First-principles data

La2NiRh3As4 (space group P-4m2) by DFT-r2SCAN => electrons per atom (filled shells, La 5d) 2.2, band centre from the Fermi level (filled shells, La 5d) -2.75 eV, electrons per atom (filled shells, La 4f) 0.2, band centre from the Fermi level (filled shells, La 4f) -1.88 eV, electrons per atom (filled shells, Ni 3d) 8.9, band centre from the Fermi level (filled shells, Ni 3d) -1.66 eV
Ni5Al3 (space group Cmmm), under biaxial strain of +3% in the (010) plane, other dimensions fixed by CHGNet 0.3.0 (machine-learned potential) (remark: doubtful: it relaxed to a cell whose proportions differ from the given one's by over 8%) => lowest optical phonon at the zone centre (negative if imaginary) 37.00 cm⁻¹
KNaGeO3 (space group Pna21) by DFT-HSE06 => net magnetic moment 0.0 μB/atom
RbCuZrTeSe2 (space group Cmcm) by r2SCAN+rVV10 => formation energy -1.2 eV/atom
LiP5 (space group Pna21) by r2SCAN+SOC => valence spin splitting 3 meV, conduction spin splitting 2 meV
La2ZnO4 (space group Pnma), at 300 K by DFT-r2SCAN => lattice thermal conductivity (a) 3.8 W/(m K), lattice thermal conductivity (b) 4.6 W/(m K), lattice thermal conductivity (c) 2.7 W/(m K)
KBe2VF8 (space group R-3) by r2SCAN+U => electron density of states mass 33 m_e, effective density of conduction states at 300 K 4.7e+21 per cm³, distance to the next conduction band of its spin 2.26 eV, distance to the conduction bottom of the other spin 1.28 eV, hole density of states mass 24 m_e, effective density of valence states at 300 K 3e+21 per cm³
magnesium silicon nitride (MgSiN2) (space group Cm) by DFT-r2SCAN => calculated band gap 3.0 eV; vs expt.: MgSiN2 (Pna21): band gap = 5.6 eV (X-ray emission and absorption)
Rb3LaPu2Se6 (space group C2/m) by r2SCAN+rVV10 => effective density of valence states at 300 K 2.9e+19 per cm³, distance to the next valence band of its spin 0.03 eV, distance to the valence top of the other spin 1.26 eV
Na2CuH3 (space group Cmce), Na-site vacancy, Wyckoff site 8f, x = 0, y = 0.05, z = 0.15, chemical potentials fixed by the decomposition phases by r2SCAN with HSE06 band edges (remark: further charges may be stable) => formation energy with Fermi level at valence band top (charge -1) 2.38 eV
La2Y3Ir2 (space group C2/m) by DFT-r2SCAN => volume 28 Å³/atom
LiVCoGa (space group F-43m) by r2SCAN shifted to the HSE06 gap => refractive index at long wavelengths 5.20, electronic permittivity 27.1, refractive index at 589 nm 5.48, onset of direct absorption at 1 per μm 1.37 eV, calculated onset above band gap 0.02 eV, onset of direct absorption at 10 per μm 1.60 eV
Ag2HgGeTe4 (space group I-4), (112) surface, ending in Te over Ag2HgGe, from the bulk band edges by r2SCAN+rVV10 => surface electron affinity 5.7 eV
AuGaO2 (space group R-3m), at 600 kelvin by DFT-r2SCAN => frequency below which heat is carried (50%) 79 cm-1, frequency below which heat is carried (90%) 249 cm-1
SrAu3Ga3 (space group Pmmn) by DFT-r2SCAN => interband ε2 (3 eV) 11, interband ε2 (5 eV) 5.3
NaBe4As3 (space group P4/mmm) by DFT-r2SCAN => volume 16 Å³/atom
Y2FeSi4 (space group Amm2) by DFT-r2SCAN => log moment slope with log volume 3.71, hydrostatic bulk modulus 80.1 GPa
La8NiRuRh2 (space group P2/m) by DFT-r2SCAN => mean Bader charge (La) 0.98 e, mean Bader charge (Ni) -1.75 e, mean Bader charge (Ru) -2.09 e, mean Bader charge (Rh) -2.01 e
Zr3Pd2Al7 (space group R-3m) by DFT-r2SCAN => elastic constant (C11) 253 GPa, elastic constant (C12) 62.3 GPa, elastic constant (C13) 75.1 GPa, elastic constant (C33) 268 GPa, elastic constant (C44) 82.3 GPa, elastic constant (C14) -3.4 GPa
Y3Ag4ScS8 (space group R-3m) by r2SCAN+rVV10 => calculated band gap 1.9 eV
KIBr2 (space group R-3m) by DFT-PBEsol (remark: doubtful) => hole mass (harmonic mean over directions) 1.836 m_e
Zn5Ga6Al (space group C2/m) by DFT-r2SCAN => plasma frequency 9.51 eV, rms Fermi velocity 14.2 ×10⁵ m/s, resistivity times mean free path 8.18 ×10⁻¹⁶ Ω m², lowest plasma frequency 7.49 eV, highest plasma frequency 10.41 eV, resistivity times mean free path along best axis 6.96 ×10⁻¹⁶ Ω m²
hexagonal lanthanum(III) oxide (space group P-3m1), (10-10) in-plane biaxial strain of +0.8% by DFT-r2SCAN (remark: without LO-TO splitting) => highest zone-center phonon frequency 440 cm-1; vs expt.: unstrained La2O3 (P-3m1): highest zone-centre phonon = 408 cm⁻¹ (single crystal, Raman spectroscopy)
Zr2CrAu (space group Fm-3m) by HSE12s (remark: doubtful: a missing or small moment may come from starting with too little spin, or none) => lowest optical phonon at the zone centre (negative if imaginary) 138.3 cm⁻¹
KVBrCl4 (space group C2/m) by r2SCAN+SOC => orbital moments (spins along [1 0 0.91], V) -0.011 μB, orbital moments (spins along b, V) -0.013 μB
YCuTeS (space group P21/c), Te-site N, in the growth environment that most promotes this defect by r2SCAN with HSE06 band edges => formation energy with Fermi level in mid gap 2.53 eV
MgZnInCl5 (space group C2/c) by r2SCAN+rVV10 => energy above hull 24 meV/atom, cohesive energy 3.19 eV/atom, density 3.14 g/cm³
SrCa2NAs (space group P4/mmm) by GAM => shear modulus (Hill average) 41.44 GPa, Young's modulus (Hill average) 96.64 GPa, elastic constant C11 109.9 GPa, elastic constant C12 23.61 GPa, elastic constant C13 17.07 GPa, elastic constant C33 99.73 GPa
KZn2(BO3)Cl2 (space group R32) by DFT-r2SCAN => quadrupole coupling size (Zn) 1.50 MHz, highest NQR line (Zn) 0.449 MHz, field gradient Vzz (B) 2.57 ×10²¹ V/m², field gradient's asymmetry (B) 0.00, quadrupole coupling size (B) 2.52 MHz, highest NQR line (B) 1.26 MHz
NiTiTe2 (space group Pmna) by r2SCAN+rVV10 => states at Fermi level with spin-orbit coupling 0.23 per eV per atom
C16H8Ag2F6N2O4 (space group C2/c) by r2SCAN+rVV10 => energy above hull 271 meV/atom, cohesive energy 5.13 eV/atom, density 2.53 g/cm³
Rb4Cu3PuCl12 (space group Fmmm) by r2SCAN+U+rVV10 => net magnetic moment 0.2 μB/atom